Fe3MnO16P4 (space group Pc) by r2SCAN+U => field gradient Vzz (Mn) 3.11 ×10²¹ V/m², field gradient's asymmetry (Mn) 0.54, quadrupole coupling size (Mn) 24.8 MHz, highest NQR line (Mn) 7.08 MHz
Fe4GeSiV2 (space group P4/mmm) by DFT-r2SCAN => field gradient Vzz (Si) -0.07 ×10²¹ V/m², field gradient's asymmetry (Si) 0.06
AsCr2O6Tc (space group P1) by r2SCAN+U => hole mass (at 19° from the normal to the ac plane) 3.1 m_e, hole mass (at 8° from [11−1]) 6.4 m_e, hole mass (at 15° from [101]) 15 m_e
IOPr (space group P4/nmm), CB electrons by r2SCAN + SOC => highest power factor over relaxation time (300 K) 19 ×10¹⁰ W/(m K² s), highest power factor over relaxation time (600 K) 48 ×10¹⁰ W/(m K² s), highest power factor over relaxation time (900 K) 71 ×10¹⁰ W/(m K² s)
C10H11NO3S (space group P-1) by r2SCAN+rVV10 => elastic constant (C24) 0.8 GPa, elastic constant (C25) 0.5 GPa, elastic constant (C26) -5.7 GPa, elastic constant (C34) -3.7 GPa, elastic constant (C35) 0.0 GPa, elastic constant (C36) -0.8 GPa
HfTiSi2 (space group Pmn21) by DFT-r2SCAN => field gradient Vzz (Hf) -6.74 ×10²¹ V/m², field gradient's asymmetry (Hf) 0.16, quadrupole coupling size (Hf) 549 MHz, highest NQR line (Hf) 117 MHz, field gradient Vzz (Ti) -1.13 ×10²¹ V/m², field gradient's asymmetry (Ti) 0.02
SrZr3O4F6 (space group Fm-3m) by DFT-r2SCAN => energy above hull 0.0 meV/atom, cohesive energy 6.53 eV/atom, density 5.49 g/cm³
FeO12P3PbZr (space group R3c) by r2SCAN+U => sizes of spin moments (with spin-orbit coupling, Fe) 4.03 μB
ZrMo2(100)/ZnO(11-20) junction by r2SCAN+rVV10 => shortest distance across 2.03 Å, interface dipole -1.10 eV
Eu2Sn2O7 (space group Fd-3m) by DFT-r2SCAN (remark: without LO-TO splitting) => highest zone-center phonon frequency 723 cm-1
TaB(010)/KAlF4(001) junction by r2SCAN+rVV10 (remark: this method failed a lab check: work of separation) => work of separation 0.19 J/m²
LaPd2PtB (space group P4mm) by DFT-r2SCAN => phonon-limited resistivity at 300 K 13.4 μΩ cm
CdLi2SSe2SiTe (space group Cm), +2.4% biaxial strain in the (001) plane, other dimensions held by DFT-PBEsol => lowest optical phonon at the zone centre (negative if imaginary) 52.90 cm⁻¹, mean electronic relative permittivity 6.168, long-wavelength refractive index (mean over directions) 2.484
BaPdSn (space group P21/c) by DFT-r2SCAN => volume 29.2 Å³/atom
HfN (space group P-62m), +1.5% biaxial strain in the (0001) plane by DFT-PBEsol => volume 12.8 Å³/atom; vs measured: unstrained HfN (Fm-3m): volume = 11.53 Å³/atom (diffraction)
orthorhombic perovskite CaO3Ru, manganese dissolved at low concentration by DFT-r2SCAN (remark: it replaces Ru; with a chemical potential of -1.4 eV for the replaced atom) => heat of solution from its element -4.13 eV
Ag2BaSSe3V (space group P1) by r2SCAN+rVV10 => bulk over shear modulus 2.74, longitudinal sound speed 3.32 km/s, transverse sound speed 1.64 km/s, mean sound speed 1.84 km/s, Debye temperature 187 K, minimum lattice thermal conductivity 0.43 W/(m K)
BMgPd3 (space group Cc) by DFT-r2SCAN => unscreened plasma energy of free electrons 4.09 eV, least unscreened plasma energy over polarisations 3.56 eV, plasmonic quality −ε1/ε2 at 633 nm 0.18, sunlight absorbed by an opaque piece 42 %, daylight through a 10 nm film 31 %, width of hyperbolic range 0.00 eV
GePb5Sn2 (space group Cmm2), +3% biaxial strain in the (001) plane by HSE03 => density of states within about 0.2 eV of the Fermi level 0.175 states/eV per atom, energy relative to the unstrained cell 9.122 meV/atom, mean in-plane stress, positive in tension 1.199 GPa
Li4FeHfO6 (space group C2) by r2SCAN+U => volume 9.3 Å³/atom
Sn(110)/SnS(100) junction by r2SCAN+rVV10 (remark: this method failed a lab check: work of separation) => work of separation 0.44 J/m²
RhCd (space group P213) by DFT-PBEsol => density of states within about 0.2 eV of the Fermi level 0.965 states/eV per atom
CoCs2NaO4 (space group P21/m) by r2SCAN+U => calculated least direct gap 1.55 eV
FePtSn2Ta2 (space group I-42d), V_Sn defect, in the growth that favours it most by r2SCAN with HSE06 band edges => formation energy with Fermi level at valence band top (charge 0) 5.23 eV, formation energy with Fermi level at valence band top (charge -1) 5.56 eV, formation energy with Fermi level at valence band top (charge -2) 6.32 eV, formation energy with Fermi level at valence band top (charge -3) 7.18 eV, formation energy with Fermi level at valence band top (charge -4) 8.13 eV